orthorhombic SnS (100) grown on rhombohedral RbTbSe2 (10-11) by r²SCAN+rVV10 with HSE06 band edges (remark: 4f levels left out) => valence-band offset (SnS minus RbTbSe2) 0.963 eV, conduction-band offset (SnS minus RbTbSe2) -0.347 eV
Ba6Mg23 in Fm-3m by r2SCAN meta-GGA (remark: without LO-TO splitting) => top zone-centre optical mode 250 cm-1
CuSe2O5 in P21/c by HSE06 hybrid DFT => largest magnitude of the magnetisation integrated over one Cu-centred atomic sphere 0.77 μ_B; vs expt.: CuSe2O5 (C2/c): ordered moment = 0.52 μB (for Cu, at 6 K, by neutron diffraction, on a single crystal)
Ge2SiC2 in Ima2 by r2SCAN meta-GGA => mass density 4.937 g/cc, average nearest-neighbour interatomic distance 1.842 angstrom, length of lattice vector a 2.587 angstrom, b lattice parameter 5.420 angstrom, c-axis lattice parameter 18.94 angstrom, average nearest-neighbor distance at the 3-coordinate Si site 2.321 angstrom
amorphous Ga2O3, interstitial N by HSE06 hybrid DFT (remark: this method failed its lab check; a learned potential made the glass) => site-to-site spread (1σ) of the (0/-3) transition level above the valence band maximum 0.18 eV, site-to-site spread (1σ) of the (+1/-3) transition level above the valence band maximum 0.11 eV
La2TiN2Te2 in I4/mmm by SCAN+rVV10 => enthalpy of formation -1.77 eV/atom
MoSi2C3 in P3m1 by r2SCAN meta-GGA (remark: without LO-TO splitting) => top zone-centre optical mode 793 cm-1
MgMoN2 in P63/mmc by r2SCAN meta-GGA => vibrational frequency with the highest IR intensity 579 cm-1, absolute infrared intensity of the most intense band 1101 km/mol, total infrared intensity 2204 km/mol, highest polar LO phonon frequency 798 cm-1
Nb3Pd2 in I4/mmm, (1 0 1) surface, t_film = 11.0 Å by DFT (PBEsol) => electronic density of states near the Fermi level (within about 0.2 eV) 0.973 states/eV per atom
La2Rh3Si in R-3m by r2SCAN meta-GGA => main component Vzz of the EFG tensor at Si -1.03 ×10²¹ V/m², ηQ(Si) 0.00
Na8Sn4O11 in P1 by HSE06 hybrid DFT => calculated energy gap 2.18 eV
C12H19Cl2N3OPd in P-1 by r²SCAN+rVV10 => main component Vzz of the EFG tensor at O -16.7 ×10²¹ V/m², ηQ(O) 0.96, modulus of the oxygen nuclear quadrupole coupling e²Qq/h 10.3 MHz, highest ν_NQR(O) 2.75 MHz
KHgTlTe in F-43m by r²SCAN+rVV10 => distance to the convex hull 33 meV atom⁻¹, E_coh per atom 2.19 eV/atom, mass density 7.27 g/cc, ΔHf (incl. SOC) -0.521 eV/atom
ferrous metasilicate in Pbca by HSE06+D3 (remark: D3 may have made this false) => calculated minimum direct energy gap 3.27 eV
BaNiO2 in Cmcm, +0.8% biaxial strain in the (100) plane by MACE-MPA-0 (machine-learned potential) => strain energy 1.106 meV atom⁻¹, average in-plane stress (σxx + σyy)/2 (tensile > 0) 1.306 GPa
ZnAlPO in Pca21 by DFT (PBEsol) => CBM effective mass 0.22 m₀
RbLiBi2Se4 in Cmcm by r²SCAN+rVV10 => enthalpy of formation -0.86 eV/atom
praseodymium hydroxide in P63/m by r2SCAN meta-GGA => mean on-site force constant Φii of Pr 235 N/m, mean on-site force constant Φii of O 359 N/m, mean on-site force constant Φii of H 283 N/m
LaRuPF in P4/nmm by r2SCAN meta-GGA => reflectance (λ = 450 nm) 36 %, reflectance (λ = 550 nm) 46 %, reflectance (λ = 633 nm) 44 %, reflectance (λ = 650 nm) 43 %
CoPaI6 in P-31m by r²SCAN+U+rVV10 => distance to the convex hull 0.0 meV atom⁻¹, mass density 5.69 g/cc, ΔHf (incl. SOC) -0.831 eV/atom
KSbP2S6 in P1, (10-1) surface by r2SCAN meta-GGA => γ_surf 0.09 J m⁻²
V(PO4)(OH) in C2/c by HSE06 hybrid DFT => calculated energy gap 2.81 eV
ordered Ba0.5Sr0.5In2 in P-6m2 by r2SCAN meta-GGA => interband contribution to ε2 at 3 eV 12, interband contribution to ε2 at 5 eV 3.1
orthorhombic CsPbBr3 in Pnma by PET-OMat-S (machine-learned potential) => enthalpy of formation -1.46 eV/atom